{"formula": "NiZrGe half-Heusler", "xc": "PBE", "formation energy [eV/atom]": -0.79}
{"formula": "CaCl2", "sg": "P42/mnm", "xc": "r²SCAN+rVV10", "formation energy [eV/atom]": -2.79, "expt.": "CaCl2 (Pnnm): formation enthalpy -2.749 eV/atom (298 K, experimental value from the JANAF tables)"}
{"formula": "rhombohedral Zr2NCl2", "sg": "R-3m", "xc": "r²SCAN+rVV10", "formation energy [eV/atom]": -2.04}
{"formula": "rhombohedral SnHf2BaO6", "sg": "R3m", "xc": "r2SCAN", "formation energy [eV/atom]": -3.16}
{"formula": "trigonal Cd3Si8P8Br6", "sg": "P312", "xc": "r²SCAN+rVV10", "formation energy [eV/atom]": -0.47}
{"formula": "trigonal Ta2VC3", "sg": "P-3m1", "xc": "LAK", "formation energy [eV/atom]": -0.60}
{"formula": "ThPtP", "sg": "I41md", "xc": "PBEsol", "formation energy [eV/atom]": -1.40}
{"formula": "rhombohedral Cr3ScMg2Se8", "sg": "R-3m", "xc": "r2SCAN", "formation energy [eV/atom]": -1.21}
{"formula": "antiperovskite Sc3InC", "sg": "Pm-3m", "xc": "PBEsol", "formation energy [eV/atom]": -0.73}
{"formula": "monoclinic BiBr2Cl", "sg": "C2/m", "xc": "r²SCAN+D4", "formation energy [eV/atom]": -0.94}
{"formula": "tetragonal AlInTe2", "sg": "I4cm", "xc": "r²SCAN+rVV10", "formation energy [eV/atom]": -0.46}
{"formula": "monoclinic CuAgF4", "sg": "P21/c", "xc": "r2SCAN", "formation energy [eV/atom]": -1.58}
{"formula": "monoclinic CoNiF6", "sg": "C2/m", "xc": "r²SCAN+U", "formation energy [eV/atom]": -1.96}
{"formula": "orthorhombic MgLa5", "sg": "Cmmm", "xc": "r2SCAN", "formation energy [eV/atom]": -0.01}
{"formula": "cubic Sr4Te3S", "sg": "Pm-3m", "xc": "PBEsol", "formation energy [eV/atom]": -1.78}
{"formula": "trigonal MnLiNaTe2", "sg": "P3m1", "xc": "r2SCAN", "formation energy [eV/atom]": -0.96}